LaNi2Ge2 (I4/mmm): calculated and measured properties

### Debye temperature
| source | value | notes |
|---|---|---|
| expt. | 297 K | ThCr2Si2-type body-centred tetragonal, ceramic, calorimetric, low-temperature heat capacity |
| r²SCAN+rVV10, from the elastic constants | 298 K | calculated |

### Lattice constant a
| source | value | notes |
|---|---|---|
| expt. | 4.187 Å | CeAl2Ga2 type |
| PBE | 4.216 Å | calculated |
| r2SCAN | 4.185 Å | calculated |
| PBEsol | 4.157 Å | calculated |

### Band gap
| source | value | notes |
|---|---|---|
| expt. | 0 eV | a metal, no gap |
| revPBE | 0.00 eV | calculated |
| optB88-vdW | 0.00 eV | calculated |
| rVV10 | 0.00 eV | calculated |
| LDA | 0.00 eV | calculated |
| PBEsol | 0.00 eV | calculated |
| PBE | 0.00 eV | calculated |
| r2SCAN | 0.00 eV | calculated |
| r²SCAN+rVV10+SOC | 0.00 eV | calculated |
| HSE06 | 0.00 eV | calculated |
| vdW-DF-cx | 0.00 eV | calculated |
| AM05 | 0.00 eV | calculated |
| MS2 | 0.00 eV | calculated |
| PBEsol+DMFT | 0.00 eV | calculated |
| WC | 0.00 eV | calculated |

### Lattice constant c
| source | value | notes |
|---|---|---|
| expt. | 9.918 Å | CeAl2Ga2 type |
| expt. | 9.904 Å | ThCr2Si2-type body-centred tetragonal, 300 K, powder XRD |
| r2SCAN | 9.894 Å | calculated |
| PBEsol | 9.776 Å | calculated |
| PBE | 9.919 Å | calculated |